Calculated properties

At the vdW-DF3-opt1 level, AuAgCs₂S₂ in P-6m2, hexagonal (remark: without LO-TO splitting) shows a highest Γ-point phonon frequency of 211 cm^-1. At the MACE-MPA-0+D3(BJ) (machine-learned potential) level, Sn₂BaCs₂Te₄ in C2/m, monoclinic (remark: without LO-TO splitting) shows a highest Γ-point phonon frequency of 158 cm^-1. According to r2SCAN, CrSi₂ in Fddd, orthorhombic (biaxially strained by +2% in the (001) plane) (remark: without LO-TO splitting) has a highest Γ-point phonon frequency of 510 cm^-1. In the lab, unstrained CrSi2 (P6422) shows a highest zone-centre phonon of 456 cm⁻¹ (single crystal, 295 K, circularly polarised Raman). According to PBEsol, ordered W₀.₅Mo₀.₅Ru in Cmmm, orthorhombic (remark: without LO-TO splitting) has a highest Γ-point phonon frequency of 214 cm^-1. At the SevenNet-l3i5 (machine-learned potential) level, SnNiSb in Pmn2₁, orthorhombic (remark: doubtful: it relaxed to a cell whose proportions differ from the given one's by over 8%; without LO-TO splitting) shows a highest Γ-point phonon frequency of 222 cm^-1. At the PET-OMAD-S (machine-learned potential) level, Cu₂TaTi in Pmmm, orthorhombic (remark: without LO-TO splitting) shows a highest Γ-point phonon frequency of 255 cm^-1. According to r2SCAN, W₃Dy₂O₁₂ in C2/c, monoclinic (remark: without LO-TO splitting) has a highest Γ-point phonon frequency of 957 cm^-1. At the r2SCAN level, AlInCa₂O₅ in Cmc2₁, orthorhombic (remark: without LO-TO splitting) shows a highest Γ-point phonon frequency of 781 cm^-1.